DFT results

| crystal | symmetry | case | lab value | functional | remark | result |
|---|---|---|---|---|---|---|
| Pca2₁ ZrO₂(100) with a Fm-3m Ni(100) overlayer | - | - | - | r2SCAN+rVV10 | this method failed a lab check: work of separation | work of separation 2.03 J/m² |
| CdSe2O5 | C2/c | - | - | DFT-r2SCAN | - | mean electron effective mass 1.30 electron masses |
| MgSn | C2/m, No. 12 | - | - | DFT-r2SCAN | - | interband ε2 (0.5 eV) 43; interband ε2 (0.75 eV) 36; interband ε2 (1 eV) 24; interband ε2 (1.25 eV) 24; interband ε2 (1.5 eV) 23; interband ε2 (2 eV) 26 |
| Ca3Cr2Si3O12 | Ia-3d | - | - | r2SCAN+U | - | mean electron effective mass 29.00 electron masses |
| Bi₆AtO₁₂ | R-3, No. 148 | - | - | r2SCAN+rVV10 | - | effective density of valence states at 300 K 3e+20 per cm³; distance to the next valence band of its spin 0.35 eV; distance to the valence top of the other spin 0.30 eV |
| Nb2VBi | P4/mmm | - | - | DFT-PBEsol | - | volume 18.2 Å³ per atom |
| V3CrFe2 | Cmmm | - | - | DFT-r2SCAN | - | states at the Fermi level per eV per atom of its element (V 3d) 0.83; states at the Fermi level per eV per atom of its element (Cr 3d) 0.36; states at the Fermi level per eV per atom of its element (Fe 3d) 0.37 |
| Ca4IrPt | C2/c | - | - | DFT-r2SCAN | - | interband ε2 (3 eV) 7.5; interband ε2 (5 eV) 5.4 |
| ZrRuI₆ | P31m, No. 157 | - | - | r2SCAN+rVV10 | - | mean on site force constant (Zr) 154 N/m; mean on site force constant (Ru) 186 N/m; mean on site force constant (I) 79 N/m |
| Ni₃Pd | I4/mmm, No. 139 | - | - | DFT-PBEsol | - | density 10.17 g/cm³; mean distance to the nearest neighbour 2.535 Å; lattice constant a 3.589 Å; lattice constant c 14.33 Å; mean distance from the Pd site to its 12 nearest neighbours 2.536 Å |
| Ag2ZnF6 | P21/c | - | - | DFT-r2SCAN | - | largest spin moment within a sphere 0.52 μB; best other order less best altermagnet -7.3 meV per magnetic atom |
| La2O3 | Pnma | - | La2O3 (P-3m1): highest zone-centre phonon 408 cm⁻¹ (single crystal, Raman spectroscopy) | r2SCAN+D3(BJ)-ATM | without LO-TO splitting | highest zone-center phonon frequency 536 cm⁻¹ |
| La₂Ir₅Ga₄ | Fmmm, No. 69 | - | - | DFT-r2SCAN | - | bulk modulus 151 GPa |
| CsZn₂SbBr₈ | R-3, No. 148 | - | - | r2SCAN+rVV10 | - | nearest neighbours (Zn–Br) 2.32 Å; nearest neighbours (Sb–Br) 2.81 Å; nearest neighbours (Cs–Br) 3.87 Å |
| MnIrO4 | I41md | double counting: following, kelvin: 600 | - | r2SCAN+DMFT at 600 K, paramagnetic | - | paramagnet's gap by DMFT 0.0 eV; paramagnet's largest lasting local moment along one axis by DMFT 2.88 μB; largest instantaneous local moment along one axis by DMFT 3.07 μB |
| SrAg2V4O12 | P4/nbm | electrons | - | HSE06 + spin-orbit coupling | The electrons are so heavy that they may hop rather than move in bands, which the calculation assumes | Seebeck coefficient at 300 K (doping 1e+18 per cm³) -746 μV/K; Seebeck coefficient at 300 K (doping 1e+19 per cm³) -548 μV/K; Seebeck coefficient at 300 K (doping 1e+20 per cm³) -350 μV/K; Seebeck coefficient at 300 K (doping 1e+21 per cm³) -152 μV/K |
| Li₂CuAs | F-43m, No. 216 | - | - | DFT-r2SCAN | - | net magnetic moment 0.00 μB per atom |
| La₄N₂Br | R-3m, No. 166 | - | - | DFT-HSE06 | - | theoretical band gap 0.00 eV |
| Ti₅Te₄ | I4/m, No. 87 | (3 1 0) facet | - | r2SCAN+rVV10 | - | work function 4.00 eV |
| Rb₃SrPb₂F₉ | P-3m1, No. 164 | - | - | r2SCAN shifted to the HSE06 gap + spin-orbit coupling | - | refractive index at 589 nm (across c) 1.59; refractive index at 589 nm (along c) 1.60 |
| GdV(PO₄)₂ | C2, No. 5 | - | - | r2SCAN+U | - | distance to the next valence band of its spin 0.36 eV |
| Cu2BeSiSe2S2 | P1 | - | - | derived from a search for surface states (r2SCAN) | may differ on a face or cut of like energy; a learned potential puts a cut that couldn't be used 0.09 J/m² lower | share of the crystal's semilocal gap that the face keeps 7 % |
| Au3Ni4 | C2/m | - | - | PBEsol+DMFT | - | largest lasting moment of a d shell in the paramagnet 0.437 μB; largest instantaneous moment of a d shell 1.026 μB; mass enhancement of the quasiparticles 2.911 |
| Pb4Fe3O8Cl | P4/mmm | - | - | r2SCAN+U | - | theoretical least direct gap slope with log volume -2.81 eV; log moment slope with log volume 0.06; hydrostatic bulk modulus 87.0 GPa |
| LiMnF3 | P3c1 | - | - | r2SCAN+U | the magnetic order is undecided | net magnetic moment 0.33 μB per atom |
| USi₃ | Pm-3m, No. 221 | - | a = 4.04 Å (Cu3Au type) | r2SCAN+rVV10 | - | lattice constant a 4.015 Å |
| CuCrHfS₄ | Cm, No. 8 | - | - | DFT-r2SCAN | - | vibrational free energy (50 K) 40 meV/atom; vibrational free energy (100 K) 36 meV/atom; vibrational free energy (200 K) 21 meV/atom; vibrational free energy (298 K) -4 meV/atom; vibrational free energy (600 K) -124 meV/atom; vibrational free energy (1000 K) -340 meV/atom |
| LiHg₂GaTe₄ | I-42m, No. 121 | - | - | DFT-r2SCAN | - | volume 32.7 Å³ per atom |
| LaAg4Al | Cmmm | - | - | DFT-r2SCAN | - | unscreened plasma energy of free electrons 4.83 eV; least unscreened plasma energy over polarisations 4.13 eV; lowest plasmon 9.97 eV; plasmonic quality −ε1/ε2 at 633 nm 0.87; sunlight absorbed by an opaque piece 33 %; daylight through a 10 nm film 41 % |
| SrCo₂Ge₂ | I4/mmm, No. 139 | (0 0 1) facet, Sr-terminated, with Ge beneath | - | DFT-r2SCAN | - | work function 2.67 eV |
| MgMn₂(PO₄)₂ | C2, No. 5 | - | - | r2SCAN+U | - | hole mass (at 3° from [101]) 0.80 m_e; hole mass (along b) 13 m_e; hole mass (at 4° from [10−1]) 24 m_e |
| Ti₃W₂V | P4/mmm, No. 123 | - | - | SevenNet-0 (machine-learned potential) | not the ground state | volume 15.7 Å³ per atom |